First-principles data

At the BEEF-vdW level, Co2FeSi (Fm-3m) (compare: elements) shows a formation energy in BEEF-vdW of -0.348 eV per atom and a spread of the formation energy over BEEF-vdW's ensemble of 0.117 eV per atom. In experiments on it, the formation enthalpy is -154 kJ/mol, or -0.398 eV/atom (powder, 298 K, high-temperature direct synthesis calorimetry).